Within r²SCAN+rVV10 with HSE06 band edges, Ga on Te's site in Ga2Te3 [Cc] (site 4a at 0.13 0.42 0.36, in the growth that favours it most) (remark: further charges may be stable) is found to have a formation energy at the VBM for charge state +1 of 1.68 eV, a formation energy at the VBM for charge state 0 of 2.32 eV, a formation energy at the VBM for charge state -1 of 2.85 eV, a formation energy at the VBM for charge state -2 of 4.44 eV and a formation energy at the VBM for charge state -3 of 5.52 eV.

Holes in the valence band of Sr2LaGaO5 [Fmmm] was studied in HSE06 + spin-orbit coupling, where its Seebeck coefficient S at T = 300 K and doping concentration 1e+18 cm⁻³ equals 592 μV/K, its Seebeck coefficient S at T = 300 K and doping concentration 1e+19 cm⁻³ equals 395 μV/K, its Seebeck coefficient S at T = 300 K and doping concentration 1e+20 cm⁻³ equals 206 μV/K and its Seebeck coefficient S at T = 300 K and doping concentration 1e+21 cm⁻³ equals 76 μV/K.

the (100) double perovskite strontium nickel molybdate surface [I4/m] was studied in r²SCAN+U+rVV10 (remark: about 0.7 eV less on a face of like energy), where its surface electron affinity (semilocal DFT) equals 3.77 eV and its depth of the valence band maximum below the vacuum level in semilocal DFT equals 6.32 eV.

Within r²SCAN+rVV10, K2TeSe4 [C2/m] is found to have a Se 4p orbital occupancy per atom of 4.5 and a normalized first moment of the occupied Se 4p projected density of states about the VBM of -2.67 eV.

Tl2Ra2Ca2Cu3O10 [Imm2] was studied in r²SCAN+U, where its heat of formation equals -1.78 eV per atom.

A neutral Zn-on-Ag antisite in Mg3Y3Ag2Zn [P31m] (27-atom cell) was studied in HSE06, where its near-Fermi-level density of states (DOS, window half-width ≈ 0.4 eV) equals 0.594 states/eV per atom.

K4CdAsP [R3m] (cell parameters taken from K4ZnAsP) was studied in PBEsol, where its direction-averaged hole mass mh (harmonic mean) equals 1.839 mₑ.

Within r²SCAN+U, CsTiP2O7 [P21/c] is found to have an elastic constant C11 of 89.4 GPa, an elastic constant C12 of 38.6 GPa, an elastic constant C13 of 35.4 GPa, an elastic constant C22 of 96.9 GPa, an elastic constant C23 of 28.3 GPa and an elastic constant C33 of 144 GPa.

Ir4Zn3Al [Im-3m] was studied in r2SCAN, where its total magnetic moment per atom equals 0.00 μB/atom.

Within r2SCAN, Ti2TaPtN [P4/mmm] is found to have a resistivity–mean free path product along the worst axis of 16.5 ×10⁻¹⁶ Ω m² and a spin polarization of the current of -13 %.

LiSrNp2O8 [C2/m] was studied in r2SCAN, where its absolute value of the spin moment μS at the Np site (SOC included) equals 0.38 Bohr magnetons and its net μ_spin (SOC) equals 0.86 μB per formula unit.

BaCaSc2F10 [I4/mmm] was studied in r2SCAN, where its distance to the convex hull equals 2 meV per atom, its cohesive energy Ec equals 5.76 eV per atom and its crystallographic density Dx equals 4.38 g/cm3.

FeNi5 [P4/mmm] (+3% (001) biaxial strain) was studied in LDA, where its total magnetic moment per atom equals 0.93 μB/atom.

Ag2PbCl4 [C2/m] was studied in r²SCAN+rVV10, where its conduction-band effective mass equals 0.86 mₑ.

Within r²SCAN+U, GaVO3 [R3c] (substrate: sapphire(0001)) is found to have an in-plane strain ε at the optimal simple epitaxial match with sapphire(0001) of 5.6 %, an epitaxial strain on sapphire(0001) (best symmetry-preserving lattice match) of 5.6 %, a lattice-mismatch strain for the best simple, symmetry-conserving fit to an α-Al2O3(0001) substrate of 5.6 % and a minimum lattice-matching area on a sapphire(0001) substrate at 2% tolerance of 196 Å².

Within r²SCAN+rVV10 with HSE06 band edges, Mg vacancy in MgZnSe2 [I-42d] (remark: further charges may be stable) is found to have an unpaired electron count at charge +2 of 0.00, an unpaired electron count at charge -1 of 1 and an unpaired electron count at charge -2 of 0.00.

Within r²SCAN+rVV10, Cs6Ho21S34Cl [C2/m] (remark: 4f levels left out) is found to have a slope of Eg versus pressure of -70.9 meV/GPa, a calculated volume deformation potential of the band gap aV of 3.51 eV, a calculated rate of change of the minimum vertical gap with the natural logarithm of volume of 3.61 eV and a B of 49.5 GPa.

Tl4MoF7 [C2/m] was studied in r²SCAN+U, where its mean-field estimate of the ordering temperature equals 95 K, its paramagnetic Curie temperature θp equals -94 K, its energy width of the spin-wave spectrum equals 16 meV and its largest spin-wave velocity equals 10 km s⁻¹.

mercuric molybdate [C2/c] was studied in r2SCAN, where its electron DOS effective mass equals 2.0 mₑ, its 300 K effective density of conduction-band states NC equals 6.9e+19 cm⁻³, its gap to the next-higher conduction band equals 0.08 eV, its mh equals 1.6 mₑ, its mdh* equals 2.9 mₑ and its 300 K effective density of valence-band states NV equals 1.3e+20 cm⁻³.

ZrRhNiCu [Pmmm] (+3% strain applied along the [001] axis) was studied in PET-OMAD-S (machine-learned potential), where its softest optical mode frequency at q = 0 (negative if unstable) equals 138.0 cm⁻¹.

C on O's site in Ba2Ga6O11 [Pnnm] (site 8h at 0.14 0.95 0.16) was studied in HSE06 (remark: further charges may be stable), where its transition level ε(−/2−) measured from the VBM equals 4.04 eV and its transition level ε(−/2−) measured down from the CBM equals 0.50 eV.

CrAu5 [Cmmm] (-3.6% uniaxial strain along [010], other dimensions held) was studied in PBEsol (remark: doubtful), where its elastic strain energy equals 14.15 meV per atom.

KBeCrO3 [P21/m] was studied in r²SCAN+U, where its b-axis hole mass mh,b equals 3.1 mₑ, its hole effective mass at 14° from the a* axis equals 16 mₑ and its mh* (14° from c) equals 29 mₑ.

Within r²SCAN+U, NiV2O6 [P-1] is found to have a F_vib(50 K) of 77 meV per atom, a F_vib(100 K) of 76 meV per atom, a F_vib(200 K) of 69 meV per atom, a F_vib(298 K) of 55 meV per atom, a F_vib(600 K) of -22 meV per atom and a F_vib(1000 K) of -178 meV per atom.

Within r²SCAN + spin-orbit coupling, holes in the valence band of C14H10CdN6S2 [P-1] is found to have a Seebeck coefficient S at T = 600 K and doping concentration 1e+18 cm⁻³ of 698 μV/K, a Seebeck coefficient S at T = 600 K and doping concentration 1e+19 cm⁻³ of 500 μV/K, a Seebeck coefficient S at T = 600 K and doping concentration 1e+20 cm⁻³ of 305 μV/K and a Seebeck coefficient S at T = 600 K and doping concentration 1e+21 cm⁻³ of 128 μV/K.

Within r2SCAN, MoNi8Ir2 [P-1] is found to have a Mo 4d orbital occupancy per atom of 5.3, an occupied Mo 4d band center relative to the Fermi level of -3.59 eV, a Ni 3d orbital occupancy per atom of 8.8, an occupied Ni 3d band center relative to the Fermi level of -2.18 eV, an Ir 5d orbital occupancy per atom of 8.0 and an occupied Ir 5d band center relative to the Fermi level of -3.82 eV.

Ba3Mg3AsP2H3 [R3] was studied in MACE-MPA-0 (machine-learned potential), where its volume per atom equals 21.6 Å^3/atom.

Within r²SCAN + spin-orbit coupling, holes in Hf7ZrO16 [P-1] is found to have a largest ratio of power factor to scattering time at 300 K of 13 ×10¹⁰ W/(m K² s), a largest ratio of power factor to scattering time at 600 K of 22 ×10¹⁰ W/(m K² s) and a largest ratio of power factor to scattering time at 900 K of 27 ×10¹⁰ W/(m K² s).

CeYP2 [R-3m] was studied in r2SCAN, where its volume per atom equals 24.4 Å^3/atom.

Within r2SCAN, Fe8Si [I4/mmm] is found to have a maximum on-site magnetic moment of 2.74 Bohr magnetons, a Js of 2.28 T, a spin polarization ratio at the Fermi energy (absolute value) of 38 % and a ferromagnetic stabilization energy relative to the lowest competing magnetic order of 216 meV per magnetic atom.

Within r2SCAN, Y6AlS5 [C2/m] is found to have an elastic constant C46 of 23.3 GPa.

Within r²SCAN+U, Gd2Mo2O7 [I41/a] is found to have a total magnetic moment per atom of 1.64 μB/atom. Experiment gives Gd2Mo2O7 (cubic pyrochlore, Fd-3m) a saturation moment per atom of 1.436 μB (powder, 2.5 K, magnetisation).